The measured electron affinity of boron is 27 kJ/mol.

The electron affinity of carbon is 122 kJ/mol.

What is the electron affinity of nitrogen? It is zero or negative, since the atom doesn't bind an extra electron.

The electron affinity of oxygen is 141 kJ/mol.

The element fluorine has an electron affinity of 328 kJ/mol.

Neon has no positive electron affinity: its atomic anion is unbound.

In the gas phase, sodium has an electron affinity of 53 kJ/mol as a free atom.

Magnesium has no positive electron affinity: its atomic anion is unbound.

Aluminum has an electron affinity of 42 kJ/mol.

The element silicon has an electron affinity of 134 kJ/mol.